Calculated properties

G0W0+BSE predicts that nitronium nitrate (N2O5) (P63/mmc) (at 1 GPa) (remark: doubtful: the reference from which the result counts may be unsound) has a binding energy E<sub>b</sub> of the lowest-energy direct exciton of 1.819 eV.
G0W0+BSE predicts that SiF<sub>4</sub> (C2/c) has a binding energy E<sub>b</sub> of the lowest-energy direct exciton of 3.116 eV, an optical gap (lowest bright exciton) of 11.05 eV and a real part of the complex refractive index at 589 nm with excitonic effects of 1.316.
HSE06+BSE predicts that Rb<sub>3</sub>VCO<sub>8</sub> (Cm) has a binding energy E<sub>b</sub> of the lowest-energy direct exciton of 3.232 eV.
HSE06+BSE gives SiO<sub>2</sub> (P2<sub>1</sub>/c) (ε<sub>biax</sub> = -2.4% in the (001) plane) a binding energy E<sub>b</sub> of the lowest-energy direct exciton of 1.233 eV and a real part of the complex refractive index at 589 nm with excitonic effects of 1.563. Experiment gives unstrained SiO2 (amorphous) a refractive index of 1.458 (visible). Experiment gives unstrained SiO2 (α-quartz, P3121) an exciton binding energy of 0.6 eV (single crystal, approximate, absorption edge minus first exciton peak).
HSE06+BSE predicts that C16H11ClO (P1) has a binding energy E<sub>b</sub> of the lowest-energy direct exciton of 1.865 eV and an optical gap (lowest bright exciton) of 2.281 eV.
HSE06+BSE predicts that CaH2Te2 (P-3m1) has a binding energy E<sub>b</sub> of the lowest-energy direct exciton of 0.511 eV and a real part of the complex refractive index at 589 nm with excitonic effects of 2.430.
HSE06+BSE predicts that NaLiCdTiO<sub>4</sub> (I-4) has a binding energy E<sub>b</sub> of the lowest-energy direct exciton of 0.748 eV, an optical gap (lowest bright exciton) of 4.476 eV and a real part of the complex refractive index at 589 nm with excitonic effects of 1.990.
HSE06+BSE gives CaMgO<sub>4</sub> (P2<sub>1</sub>/c) a binding energy E<sub>b</sub> of the lowest-energy direct exciton of 2.907 eV, an optical gap (lowest bright exciton) of 5.179 eV and a real part of the complex refractive index at 589 nm with excitonic effects of 1.800.
G0W0+BSE predicts that vacancy-ordered double perovskite Rb2SnCl6 (Fm-3m) (+2% uniaxial strain along [001], other dimensions held) has a binding energy E<sub>b</sub> of the lowest-energy direct exciton of 1.423 eV and a real part of the complex refractive index at 589 nm with excitonic effects of 1.687. Measurements on unstrained Rb2SnCl6 (Fm-3m) find a refractive index of 1.665 (powder, at 589 nm, grain immersion in white light).
HSE06+BSE predicts that RbHgScF<sub>6</sub> (P312) (+2.4% [11-20] uniaxial strain, lateral dimensions fixed) has a binding energy E<sub>b</sub> of the lowest-energy direct exciton of 2.229 eV, an optical gap (lowest bright exciton) of 3.138 eV and a real part of the complex refractive index at 589 nm with excitonic effects of 1.579.
HSE06+BSE predicts that CO<sub>2</sub>-III ([100] axis strained uniaxially by -2.4%) has a binding energy E<sub>b</sub> of the lowest-energy direct exciton of 4.893 eV and a real part of the complex refractive index at 589 nm with excitonic effects of 1.506. In the lab, unstrained CO2 (solid, Pa-3) shows a refractive index of 1.41 (at 589 nm).
HSE06+BSE predicts that RbNbO<sub>3</sub> (R3m) (fixed KNbO<sub>3</sub> cell) has a binding energy E<sub>b</sub> of the lowest-energy direct exciton of 0.550 eV, an optical gap (lowest bright exciton) of 4.212 eV and a real part of the complex refractive index at 589 nm with excitonic effects of 2.327.
HSE06+BSE predicts that Li<sub>7</sub>O<sub>2</sub>Cl<sub>3</sub> (I4/mmm) (pressurized to 3 GPa) has a binding energy E<sub>b</sub> of the lowest-energy direct exciton of 0.783 eV, an optical gap (lowest bright exciton) of 6.141 eV and a real part of the complex refractive index at 589 nm with excitonic effects of 1.862.
HSE06+BSE gives NaScAsPO<sub>7</sub> (P1) a binding energy E<sub>b</sub> of the lowest-energy direct exciton of 1.477 eV, an optical gap (lowest bright exciton) of 5.037 eV and a real part of the complex refractive index at 589 nm with excitonic effects of 1.817.
HSE06+BSE gives hcp Ar (P6<sub>3</sub>/mmc) a binding energy E<sub>b</sub> of the lowest-energy direct exciton of 2.437 eV, an optical gap (lowest bright exciton) of 7.762 eV and a real part of the complex refractive index at 589 nm with excitonic effects of 1.384. Experimentally, Ar (fcc, Fm-3m) has an exciton binding energy of 2.36 eV (Wannier series Rydberg, fitted for n >= 2). Experimentally, Ar (solid, Fm-3m) has a refractive index of 1.29 (20 K).
HSE06+BSE predicts that C<sub>2</sub>H<sub>6</sub>N<sub>10</sub>O<sub>2</sub> (P-1) (ε<sub>biax</sub> = +1% in the (001) plane) has a binding energy E<sub>b</sub> of the lowest-energy direct exciton of 1.745 eV, an optical gap (lowest bright exciton) of 3.380 eV and a real part of the complex refractive index at 589 nm with excitonic effects of 1.889.
HSE06+BSE gives Cs<sub>2</sub>HfF<sub>6</sub> (P-3m1) (fixed Fr<sub>2</sub>HfF<sub>6</sub> cell) a binding energy E<sub>b</sub> of the lowest-energy direct exciton of 2.949 eV, an optical gap (lowest bright exciton) of 6.815 eV and a real part of the complex refractive index at 589 nm with excitonic effects of 1.576.
HSE06+BSE gives cesium silicofluoride (Fm-3m, No. 225) (using the Cs2RuF6 cell parameters) a binding energy E<sub>b</sub> of the lowest-energy direct exciton of 1.708 eV and a real part of the complex refractive index at 589 nm with excitonic effects of 1.469. As measured, unstrained Cs2SiF6 (Fm-3m) has a refractive index of 1.38 (at 589.3 nm).
HSE06+BSE gives GaTaO4 (Cmmm) (+3% uniaxial strain along [010]) a binding energy E<sub>b</sub> of the lowest-energy direct exciton of 0.458 eV and a real part of the complex refractive index at 589 nm with excitonic effects of 2.213.
HSE06+BSE gives Ba<sub>2</sub>CdF<sub>6</sub> (I4/mmm) (fixed Ba<sub>2</sub>MgF<sub>6</sub> cell) a binding energy E<sub>b</sub> of the lowest-energy direct exciton of 0.895 eV, an optical gap (lowest bright exciton) of 6.726 eV and a real part of the complex refractive index at 589 nm with excitonic effects of 1.665.
HSE06+BSE predicts that SrSnZr<sub>2</sub>O<sub>6</sub> (R3) (pressurized to 4 GPa) has a binding energy E<sub>b</sub> of the lowest-energy direct exciton of 0.456 eV, an optical gap (lowest bright exciton) of 3.590 eV and a real part of the complex refractive index at 589 nm with excitonic effects of 2.366.
G0W0+BSE gives Y2ScAlO6 (R-3) a binding energy E<sub>b</sub> of the lowest-energy direct exciton of 0.685 eV, a R(589 nm) of 11.21 % and a refractive index n (λ = 589 nm) of 2.006.
HSE06+BSE gives Mg<sub>5</sub>ZnO<sub>6</sub> (P-6m2) a binding energy E<sub>b</sub> of the lowest-energy direct exciton of 0.797 eV, an optical gap (lowest bright exciton) of 3.814 eV and a real part of the complex refractive index at 589 nm with excitonic effects of 1.773.
HSE06+BSE predicts that CFN (Pmmn) has a binding energy E<sub>b</sub> of the lowest-energy direct exciton of 3.476 eV, an optical gap (lowest bright exciton) of 4.086 eV and a real part of the complex refractive index at 589 nm with excitonic effects of 1.524.
G0W0+BSE predicts that MoH<sub>3</sub>F<sub>3</sub> (R3m) (pressurized to 4 GPa) has a binding energy E<sub>b</sub> of the lowest-energy direct exciton of 2.247 eV, an optical gap (lowest bright exciton) of 3.252 eV and a real part of the complex refractive index at 589 nm with excitonic effects of 2.081.
HSE06+BSE predicts that Mg2PN3 (Cmc21) (-2% biaxial strain in the (100) plane) has a binding energy E<sub>b</sub> of the lowest-energy direct exciton of 0.574 eV and a real part of the complex refractive index at 589 nm with excitonic effects of 2.149.
HSE06+BSE gives AlB<sub>2</sub>N<sub>3</sub> (I-4m2) (ε<sub>biax</sub> = +1% in the (001) plane) a binding energy E<sub>b</sub> of the lowest-energy direct exciton of 0.333 eV and a real part of the complex refractive index at 589 nm with excitonic effects of 2.185.
HSE06+BSE predicts that InC<sub>3</sub>O<sub>6</sub>H<sub>3</sub> (R3m) has a binding energy E<sub>b</sub> of the lowest-energy direct exciton of 1.173 eV, an optical gap (lowest bright exciton) of 4.356 eV and a real part of the complex refractive index at 589 nm with excitonic effects of 1.896.
HSE06+BSE gives AgAuBr<sub>4</sub> (C2/m) a binding energy E<sub>b</sub> of the lowest-energy direct exciton of 0.345 eV, an optical gap (lowest bright exciton) of 1.204 eV and a strong-absorption edge at α = 10 × 10⁴ cm⁻¹ of 1.059 eV.
HSE06+BSE predicts that KSc2NbO6 (R3) has a binding energy E<sub>b</sub> of the lowest-energy direct exciton of 0.902 eV, an optical gap (lowest bright exciton) of 4.285 eV and a real part of the complex refractive index at 589 nm with excitonic effects of 2.200.
HSE06+BSE predicts that LaTiTaO<sub>6</sub> (P-31c) (ε<sub>biax</sub> = +1% in the (0001) plane) (remark: doubtful) has a binding energy E<sub>b</sub> of the lowest-energy direct exciton of 0.844 eV, an optical gap (lowest bright exciton) of 4.380 eV and a real part of the complex refractive index at 589 nm with excitonic effects of 2.239.
HSE06+BSE predicts that BaMgSeSO<sub>8</sub> (R3) (pressurized to 5 GPa) has a binding energy E<sub>b</sub> of the lowest-energy direct exciton of 1.984 eV, an optical gap (lowest bright exciton) of 5.801 eV and a real part of the complex refractive index at 589 nm with excitonic effects of 1.770.